Simulation summary

diamond (carbon), external pressure of 12 GPa by DFT (PBE) => Poisson's ratio (Hill average) 0.086, longitudinal speed of sound in a polycrystal 18.29 km/s, transverse speed of sound in a polycrystal 12.31 km/s, elastic Debye temperature 2260 K [experiment: C (diamond, Fd-3m) at ambient pressure: Poisson's ratio 0.07 (indenter), longitudinal speed of sound 18350 m/s (293 K), transverse speed of sound 12300 m/s, or 12.3 km/s, Debye temperature 1860 K (approximate)]
cubic ScPt2 in Fd-3m, cubic by DFT (LDA) => Poisson's ratio (Hill average) 0.303, longitudinal speed of sound in a polycrystal 4.920 km/s, transverse speed of sound in a polycrystal 2.616 km/s, elastic Debye temperature 340.8 K
B2 IrAl in Pm-3m, cubic by DFT (PBEsol) => Poisson's ratio (Hill average) 0.322, longitudinal speed of sound in a polycrystal 5.306 km/s, transverse speed of sound in a polycrystal 2.717 km/s, elastic Debye temperature 381.7 K
zinc-blende GaAs in F-43m by DFT (PBEsol) => Poisson's ratio (Hill average) 0.246, Vickers hardness (empirical estimate) 6.495 GPa, longitudinal speed of sound in a polycrystal 4.912 km/s, transverse speed of sound in a polycrystal 2.850 km/s, elastic Debye temperature 332.6 K [experiment: Poisson's ratio 0.24, Knoop hardness 750 kgf/mm², or 7.35 GPa (cubic, 298 K), longitudinal speed of sound 5.24 km/s, transverse speed of sound 3.35 km/s (300 K), Debye temperature 344 K (cubic)]
KI in Fm-3m by DFT (LDA) => Poisson's ratio (Hill average) 0.302, longitudinal speed of sound in a polycrystal 2.733 km/s, transverse speed of sound in a polycrystal 1.455 km/s, elastic Debye temperature 142.1 K [experiment: Poisson's ratio 0.283 (rock salt, single crystal, 300 K, Hill average of single-crystal constants, ultrasonic pulse), longitudinal speed of sound 2.498 km/s (rock salt, single crystal, 300 K, Hill average of single-crystal constants, ultrasonic pulse), transverse speed of sound 1.371 km/s (NaCl structure, polycrystal, derived from elastic constants and density, VRH average), Debye temperature 131 K (NaCl structure, 298 K, from elastic constants)]
zinc blende ZnO, -2% (001) biaxial strain by DFT (PBEsol) => Poisson's ratio (Hill average) 0.388, longitudinal speed of sound in a polycrystal 5.901 km/s, transverse speed of sound in a polycrystal 2.525 km/s, elastic Debye temperature 374.6 K [experiment: unstrained ZnO (P63mc): longitudinal speed of sound 6.33 km/s, transverse speed of sound 2.73 km/s (303 K), Debye temperature 415 K; unstrained ZnO (hexagonal, P63mc): Poisson's ratio 0.358 (polycrystal, 293 K)]
zinc blende indium phosphide by DFT (PBEsol) => Poisson's ratio (Hill average) 0.292, Vickers hardness (empirical estimate) 4.874 GPa, longitudinal speed of sound in a polycrystal 4.797 km/s, transverse speed of sound in a polycrystal 2.599 km/s, elastic Debye temperature 294.0 K [experiment: Poisson's ratio 0.292 (isotropic average of measured elastic constants), microindentation hardness 4.1 GPa, longitudinal speed of sound 5.13 km/s, transverse speed of sound 3.1 km/s (zincblende, 300 K), Debye temperature 321 K (zincblende, 0 K)]
rock salt rubidium hydride in Fm-3m, cubic by DFT (PBE) => Poisson's ratio (Hill average) 0.201, longitudinal speed of sound in a polycrystal 2.972 km/s, transverse speed of sound in a polycrystal 1.819 km/s, elastic Debye temperature 197.7 K
zinc blende cadmium selenide by PET-OMAD-S (machine-learned potential) => Poisson's ratio (Hill average) 0.369, longitudinal speed of sound in a polycrystal 3.539 km/s, transverse speed of sound in a polycrystal 1.611 km/s, elastic Debye temperature 177.7 K [experiment: CdSe (P63mc): Poisson's ratio 0.37, longitudinal speed of sound 3.57 km/s (single crystal, low temperature, resonant Brillouin scattering), transverse speed of sound 1.54 km/s (300 K), Debye temperature 180 K]
NaCl-type strontium sulfide, external pressure of 3 GPa by DFT (PBEsol) => Poisson's ratio (Hill average) 0.258, longitudinal speed of sound in a polycrystal 5.459 km/s, transverse speed of sound in a polycrystal 3.118 km/s, elastic Debye temperature 351.0 K
cubic Pb2AlTaO6 in Fm-3m, cubic by MACE-MPA-0 (machine-learned potential) => Poisson's ratio (Hill average) 0.292, longitudinal speed of sound in a polycrystal 5.362 km/s, transverse speed of sound in a polycrystal 2.908 km/s, elastic Debye temperature 415.7 K
cubic Cs2WCl6 (cesium hexachlorotungstate(IV)) in Fm-3m, cubic, with the lattice vectors of Rb2WCl6 by DFT (PBE) => Poisson's ratio (Hill average) 0.310, longitudinal speed of sound in a polycrystal 2.488 km/s, transverse speed of sound in a polycrystal 1.305 km/s, elastic Debye temperature 140.3 K
B1 potassium bromide, external pressure of 1.5 GPa by DFT (PBE) => Poisson's ratio (Hill average) 0.310, longitudinal speed of sound in a polycrystal 3.351 km/s, transverse speed of sound in a polycrystal 1.759 km/s, elastic Debye temperature 180.1 K [experiment: KBr (Fm-3m) at ambient pressure: Poisson's ratio 0.276 (298 K, adiabatic, Hill average of single-crystal elastic constants, ultrasonic), transverse speed of sound 1.695 km/s (isotropic speed), Debye temperature 174 K (near absolute zero); KBr (NaCl structure, Fm-3m) at ambient pressure: longitudinal speed of sound 3.032 km/s (polycrystal, derived from elastic constants and density, VRH average)]
cubic boron antimonide by DFT (PBEsol) => Poisson's ratio (Hill average) 0.182, longitudinal speed of sound in a polycrystal 5.994 km/s, transverse speed of sound in a polycrystal 3.738 km/s, elastic Debye temperature 468.6 K
zinc-blende BeSe in F-43m by DFT (PBEsol) => Poisson's ratio (Hill average) 0.224, longitudinal speed of sound in a polycrystal 5.911 km/s, transverse speed of sound in a polycrystal 3.524 km/s, elastic Debye temperature 452.3 K
cubic CsAu (cesium auride) in Pm-3m, cubic by DFT (PBEsol) => Poisson's ratio (Hill average) 0.271, longitudinal speed of sound in a polycrystal 1.850 km/s, transverse speed of sound in a polycrystal 1.037 km/s, elastic Debye temperature 104.3 K [experiment: Debye temperature 72 K (CsCl type, 4.2 K, from recoil-free fraction relative to metallic Au, at 1 bar, 197Au Mössbauer spectroscopy)]
B1 potassium chloride by DFT (LDA) => Poisson's ratio (Hill average) 0.292, longitudinal speed of sound in a polycrystal 4.268 km/s, transverse speed of sound in a polycrystal 2.313 km/s, elastic Debye temperature 252.5 K [experiment: Poisson's ratio 0.29 (rocksalt), longitudinal speed of sound 3.933 km/s (rock salt, 295 K, Hill average from single-crystal elastic constants, ultrasonic pulse), transverse speed of sound 2.18 km/s (sylvite, isotropic polycrystalline average), Debye temperature 227 K (from elastic constants)]
zinc blende beryllium telluride, -0.5% strain applied along the [111] axis by DFT (PBEsol) => Poisson's ratio (Hill average) 0.226, longitudinal speed of sound in a polycrystal 4.765 km/s, transverse speed of sound in a polycrystal 2.835 km/s, elastic Debye temperature 333.7 K
rock-salt BaS in Fm-3m, -0.5% biaxial strain in the (001) plane by DFT (PBEsol) => Poisson's ratio (Hill average) 0.269, longitudinal speed of sound in a polycrystal 4.336 km/s, transverse speed of sound in a polycrystal 2.437 km/s, elastic Debye temperature 255.2 K
cubic aluminum arsenide, +0.5% strain applied along the [001] axis by DFT (PBEsol) => Poisson's ratio (Hill average) 0.267, longitudinal speed of sound in a polycrystal 5.812 km/s, transverse speed of sound in a polycrystal 3.275 km/s, elastic Debye temperature 381.8 K [experiment: unstrained AlAs (F-43m): longitudinal speed of sound 5.7 km/s (approximate, derived from GaAs/AlAs superlattice line frequencies with elastic model, along growth axis, Raman folded acoustic phonons); unstrained AlAs (sphalerite, F-43m): Debye temperature 417 K; unstrained AlAs (zincblende, F-43m): Poisson's ratio 0.3]
C15 ScAl2 in Fd-3m, cubic by DFT (PBEsol) => Poisson's ratio (Hill average) 0.186, longitudinal speed of sound in a polycrystal 7.875 km/s, transverse speed of sound in a polycrystal 4.890 km/s, elastic Debye temperature 614.8 K
half-Heusler ScNiSb by DFT (PBEsol) => Poisson's ratio (Hill average) 0.239, longitudinal speed of sound in a polycrystal 5.571 km/s, transverse speed of sound in a polycrystal 3.263 km/s, elastic Debye temperature 408.5 K
diamond-cubic germanium in Fd-3m, cubic, external pressure of 2 GPa by DFT (PBEsol) => Poisson's ratio (Hill average) 0.233, longitudinal speed of sound in a polycrystal 5.157 km/s, transverse speed of sound in a polycrystal 3.043 km/s, elastic Debye temperature 357.3 K [experiment: Ge (Fd-3m) at ambient pressure: Poisson's ratio 0.28, longitudinal speed of sound 5.5 km/s (single crystal), transverse speed of sound 3.1 km/s (293 K); Ge (diamond, Fd-3m) at ambient pressure: Debye temperature 370 K]
zinc-blende GaN in F-43m by DFT (PBEsol) => Poisson's ratio (Hill average) 0.262, Vickers hardness (empirical estimate) 16.09 GPa, longitudinal speed of sound in a polycrystal 7.350 km/s, transverse speed of sound in a polycrystal 4.174 km/s, elastic Debye temperature 614.5 K [experiment: Knoop hardness 1830 kgf/mm² (zincblende); GaN (P63mc): Poisson's ratio 0.183 (298 K), transverse speed of sound 4.444 km/s (single crystal, average of measured single-crystal elastic constants); GaN (wurtzite, P63mc): longitudinal speed of sound 8 km/s, Debye temperature 600 K]
antifluorite sodium selenide in Fm-3m, cubic by DFT (PBEsol) => Poisson's ratio (Hill average) 0.249, longitudinal speed of sound in a polycrystal 4.136 km/s, transverse speed of sound in a polycrystal 2.391 km/s, elastic Debye temperature 266.9 K
tetragonal GaPO4 (gallium phosphate) in I-4, tetragonal by DFT (PBE) (remark: doubtful) => Poisson's ratio (Hill average) 0.200
rock salt cadmium oxide by DFT (PBEsol) => Poisson's ratio (Hill average) 0.349, longitudinal speed of sound in a polycrystal 5.085 km/s, transverse speed of sound in a polycrystal 2.448 km/s, elastic Debye temperature 348.2 K [experiment: Debye temperature 255 K (NaCl type, 298 K, diffraction, X-ray Debye-Waller factors)]
cubic CsK2P in Fm-3m, cubic by DFT (PBEsol) => Poisson's ratio (Hill average) 0.283, longitudinal speed of sound in a polycrystal 3.070 km/s, transverse speed of sound in a polycrystal 1.690 km/s, elastic Debye temperature 175.5 K
9R Li in R-3m by DFT (PBEsol) (remark: doubtful) => Poisson's ratio (Hill average) 0.350, transverse speed of sound in a polycrystal 2.825 km/s, elastic Debye temperature 348.0 K [experiment: Li (Im-3m): Poisson's ratio 0.362, Debye temperature 344 K (calorimetric, limit T to 0 K); Li (cubic, Im-3m): transverse speed of sound 2.706 km/s (0 K)]
zinc-blende SiGe in F-43m by DFT (PBEsol) => Poisson's ratio (Hill average) 0.214, Vickers hardness (empirical estimate) 8.660 GPa, longitudinal speed of sound in a polycrystal 6.327 km/s, transverse speed of sound in a polycrystal 3.815 km/s, elastic Debye temperature 453.6 K
rock salt rubidium chloride in Fm-3m, cubic by DFT (PBE) => Poisson's ratio (Hill average) 0.272, longitudinal speed of sound in a polycrystal 3.026 km/s, transverse speed of sound in a polycrystal 1.694 km/s, elastic Debye temperature 167.7 K [experiment: Poisson's ratio 0.297 (isotropic average of measured elastic constants), longitudinal speed of sound 3.056 km/s (rock salt, 295 K, Hill average from single-crystal stiffnesses, ultrasonic pulse), transverse speed of sound 1.653 km/s (rock salt, 300 K, Hill average of single-crystal elastic constants, ultrasonic pulse), Debye temperature 161.5 K (rock salt, from elastic constants)]
cubic Cu3SbTe4 in P-43m, cubic by DFT (LDA) => Poisson's ratio (Hill average) 0.330, longitudinal speed of sound in a polycrystal 3.479 km/s, transverse speed of sound in a polycrystal 1.751 km/s, elastic Debye temperature 205.5 K